DFT results

| compound | symmetry | case | experiment | method | result |
|---|---|---|---|---|---|
| PdH | F-43m | - | - | a learned potential, harmonic, on a structure that the potential relaxed and DFT didn't | upper edge divided by lower edge of the lowest-frequency gap in the phonon spectrum computed with a machine-learning force field (1 without a gap) 4.16; vibrational zero-point energy calculated with a machine learning force field 102.5 meV atom⁻¹; MLIP vibrational entropy S_vib at 298 K 42.0 J/(mol K) |
| half-Heusler ZrCoBi | - | - | - | PET-OMAD, quasi-harmonic to first order, at constant pressure (on a structure that the potential relaxed and DFT didn't) | C_p at room temperature (MLIP) 71.7 J/(mol K) |
| tetragonal LaTc2Si2 | I4/mmm | - | - | a learned potential, quasi-harmonic to first order, at constant pressure, on a structure that the potential relaxed and DFT didn't | C_p at room temperature (MLIP) 113.0 J/(mol K) |
| rhombohedral Na4MgBi2 | R3m | - | - | PET-OMAD, quasi-harmonic to first order, at constant pressure (on a structure that the potential relaxed and DFT didn't) | C_p at room temperature (MLIP) 179.2 J/(mol K) |
| CsCl-type RhY | - | - | - | GGA-PBEsol | mean linear thermal expansivity at room temperature 9.479 ×10⁻⁶ K⁻¹; Grüneisen constant γ at room temperature 1.652; isobaric heat capacity at room temperature 49.52 J/(mol K); entropy S at T = 298.15 K 78.04 J/(mol K) |
| rock salt niobium carbide (NbC) | - | - | linear thermal expansion coefficient 6.65 10⁻⁶/K (face-centred cubic), heat capacity 8.92 cal/(mol K) (298 K), standard entropy 35.1 J/(mol K) (298 K) | GGA-PBEsol | mean linear thermal expansivity at room temperature 5.637 ×10⁻⁶ K⁻¹; Grüneisen constant γ at room temperature 1.939; isobaric heat capacity at room temperature 37.54 J/(mol K); entropy S at T = 298.15 K 35.18 J/(mol K) |
| SrPb3Te4 | Pm-3m | - | - | GGA-PBEsol | mean linear thermal expansivity at room temperature 21.85 ×10⁻⁶ K⁻¹; Grüneisen constant γ at room temperature 2.337; isobaric heat capacity at room temperature 206.08 J/(mol K); entropy S at T = 298.15 K 427.04 J/(mol K); birefringence Δn (n_e − n_o) 0.000 |
| CaCu5-type lanthanum pentanickel | - | double counting: fixed, kelvin: 600 | LaNi5 (P6/mmm): band gap 0 eV (a metal, no gap), Sommerfeld coefficient 34.02 mJ/(mol K²) | PBEsol+DMFT at 600 K with a fixed double counting, paramagnetic | paramagnetic DMFT band gap 0.0 eV; m*/m_DFT from DMFT 1.7; Sommerfeld coefficient γ per formula unit from DMFT 38.3 mJ/(mol K²); largest long-lived local moment along one axis in paramagnetic DMFT 0.2 Bohr magnetons; maximum instantaneous local moment along a single axis (DMFT) 1.03 Bohr magnetons |
| anatase-type tin dioxide (SnO2) | - | - | SnO2 (P42/mnm): standard entropy 49 J/(mol K) (298 K) | GGA-PBEsol | entropy S at T = 298.15 K 58.44 J/(mol K) |
| 4H diamond (C) | P63/mmc | - | C (graphite, P63/mmc): standard entropy 5.69 J/(mol K) (298 K) | GGA-PBEsol | entropy S at T = 298.15 K 2.424 J/(mol K) |
| tetragonal CsRbSe | P4/nmm | - | - | PBEsol, harmonic | upper bound over lower bound of the lowest phononic bandgap from DFT-PBEsol (taken as 1 without a gap) 1.07; E_ZPE from PBEsol phonons 12.8 meV atom⁻¹; vibrational entropy at 298 K (PBEsol) 163.8 J/(mol K); vibrational heat capacity at 298 K from PBEsol harmonic phonon calculations 74.1 J/(mol K) |
| RbNaCdTe2 | I-4m2 | element: Rb | - | a learned potential, harmonic, on a structure that the potential relaxed and DFT didn't | upper edge divided by lower edge of the lowest-frequency gap in the phonon spectrum computed with a machine-learning force field (1 without a gap) 1.54; vibrational zero-point energy calculated with a machine learning force field 18.9 meV atom⁻¹; MLIP vibrational entropy S_vib at 298 K 238.5 J/(mol K); average vibrational frequency of Rb from a machine-learning potential 52 cm^-1; rms displacement of Rb along one axis at 298 K from a machine-learned potential 0.195 Å |
| tetragonal MgIrZn2 | I4/mmm | - | - | a learned potential, quasi-harmonic to first order, at constant pressure, on a structure that the potential relaxed and DFT didn't | C_p at room temperature (MLIP) 95.6 J/(mol K) |
| LuOs2Si2 | I4/mmm | - | - | PBEsol, harmonic | upper bound over lower bound of the lowest phononic bandgap from DFT-PBEsol (taken as 1 without a gap) 1.92; E_ZPE from PBEsol phonons 41.9 meV atom⁻¹; vibrational entropy at 298 K (PBEsol) 150.5 J/(mol K); vibrational heat capacity at 298 K from PBEsol harmonic phonon calculations 110.0 J/(mol K) |
| orthorhombic NaBe4P3 | Amm2 | element: Na | - | a learned potential, harmonic, at constant volume, on a structure that the potential relaxed and DFT didn't | harmonic phonon heat capacity at 298 K calculated with a machine-learned potential 157.6 J/(mol K) |
| tetragonal TiNbC2 | P4/mmm | - | - | PET-OMAD-S (machine-learned potential) | entropy S at T = 298.15 K 61.28 J/(mol K) |
| monoclinic OsSb2Te | P21/c | element: Sb | - | r2SCAN+rVV10, harmonic | high-to-low edge ratio of the lowest-lying vibrational band gap at the r2SCAN level (1 if no gap opens) 1; ZPVE (r²SCAN) 28.0 meV atom⁻¹; S_vib(298 K, r2SCAN) 141.6 J/(mol K); average vibrational frequency of Sb (r2SCAN) 151 cm^-1; r²SCAN average force constant of antimony 185 N/m; single-axis r.m.s. atomic displacement √⟨u²⟩ of Sb at T = 0 K (r2SCAN meta-GGA) 0.0331 Å |
| tetragonal LaRuSi3 | I4mm | - | - | PBEsol, harmonic, at constant volume | vibrational heat capacity at 298 K from PBEsol harmonic phonon calculations 112.0 J/(mol K) |
| β-magnesium pyrophosphate (Mg2P2O7) | - | temperature: 300 | Mg2P2O7 (P21/c): standard entropy 37.02 cal/(mol K) (298 K) | self-consistent phonons (a learned potential corrected by PBEsol, on DFT's structure as the potential relaxed it when warm) | vibrational Helmholtz free energy F_vib at room temperature from SCPH calculations with a PBEsol-corrected interatomic potential 71.9 meV atom⁻¹; phonon entropy S_ph (300 K, SCPH, PBEsol-corrected machine-learning force field) 164 J/(mol K); dynamical stabilization temperature (SCPH, PBEsol-corrected potential) 170 K |
| rhombohedral Ti2CN | R-3m | element: Ti | - | PBEsol, harmonic, at constant volume | vibrational heat capacity at 298 K from PBEsol harmonic phonon calculations 70.0 J/(mol K) |
| orthorhombic ordered Hf0.75Zr0.25H | Cmmm | element: H | - | a learned potential, harmonic, at constant volume, on a structure that the potential relaxed and DFT didn't | harmonic phonon heat capacity at 298 K calculated with a machine-learned potential 26.0 J/(mol K) |
| LaAl | Cmcm | - | Sommerfeld coefficient 2 mJ/(mol K²) (from the low-temperature heat capacity, on a single crystal) | PBEsol with the coupling to phonons | linear specific heat coefficient 2.36 mJ/(mol K²) |
| Ni2V2O7 | P-31m | - | - | PBEsol, harmonic | upper bound over lower bound of the lowest phononic bandgap from DFT-PBEsol (taken as 1 without a gap) 1.04; E_ZPE from PBEsol phonons 72.6 meV atom⁻¹; vibrational entropy at 298 K (PBEsol) 192 J/(mol K); vibrational heat capacity at 298 K from PBEsol harmonic phonon calculations 202 J/(mol K) |
| tetragonal ScNbRhH2 | P4/nmm | element: H | - | a learned potential, harmonic, at constant volume, on a structure that the potential relaxed and DFT didn't | harmonic phonon heat capacity at 298 K calculated with a machine-learned potential 74.5 J/(mol K) |
| Ra3BaI8 | Pm-3m | - | - | PBEsol, harmonic | upper bound over lower bound of the lowest phononic bandgap from DFT-PBEsol (taken as 1 without a gap) 1; E_ZPE from PBEsol phonons 11.5 meV atom⁻¹; vibrational entropy at 298 K (PBEsol) 683 J/(mol K) |
| rhombohedral K4ZnAsP | R3m | - | - | GGA-PBEsol | mean linear thermal expansivity at room temperature 26.54 ×10⁻⁶ K⁻¹; CTE perpendicular to c at room temperature 33.90 ×10⁻⁶ K⁻¹; linear thermal expansion coefficient parallel to the c axis at room temperature 11.81 ×10⁻⁶ K⁻¹; Grüneisen constant γ at room temperature 1.191; isobaric heat capacity at room temperature 173.18 J/(mol K); entropy S at T = 298.15 K 302.19 J/(mol K) |
| rock salt scandium arsenide (ScAs) | - | - | - | GGA-PBEsol | mean linear thermal expansivity at room temperature 10.73 ×10⁻⁶ K⁻¹; Grüneisen constant γ at room temperature 1.537; isobaric heat capacity at room temperature 47.28 J/(mol K); entropy S at T = 298.15 K 58.64 J/(mol K) |
| half-Heusler NbRuSb | - | - | - | GGA-PBEsol | mean linear thermal expansivity at room temperature 5.875 ×10⁻⁶ K⁻¹; Grüneisen constant γ at room temperature 1.624; isobaric heat capacity at room temperature 70.41 J/(mol K); entropy S at T = 298.15 K 91.05 J/(mol K) |
| hexagonal LiNbTe2 | P63/mmc | - | - | r2SCAN, quasi-harmonic to first order, at constant pressure | constant-pressure heat capacity C_p at room temperature computed with the r2SCAN functional 96.0 J/(mol K) |
| α-tantalum hemicarbide (Ta2C) | P-3m1 | at a pressure of 9 GPa | Ta2C (P-3m1) at ambient pressure: linear thermal expansion coefficient 7.8 10⁻⁶/K, heat capacity 60.95 J/(mol K) (298.15 K) | GGA-PBEsol | lowest Γ-point phonon frequency excluding acoustic modes (imaginary reported as negative) 137.0 cm^-1; mean linear thermal expansivity at room temperature 3.545 ×10⁻⁶ K⁻¹; CTE perpendicular to c at room temperature 3.699 ×10⁻⁶ K⁻¹; linear thermal expansion coefficient parallel to the c axis at room temperature 3.238 ×10⁻⁶ K⁻¹; Grüneisen constant γ at room temperature 1.343; isobaric heat capacity at room temperature 58.98 J/(mol K) |
| NaCoF3 | R3 | - | - | a learned potential, harmonic, at constant volume, on a structure that the potential relaxed and DFT didn't | harmonic phonon heat capacity at 298 K calculated with a machine-learned potential 109.5 J/(mol K) |
| cubic ThTe (thorium monotelluride) | Pm-3m | at: M | - | r2SCAN, harmonic, at constant volume | harmonic vibrational heat capacity at 298 K calculated with r2SCAN 49.0 J/(mol K) |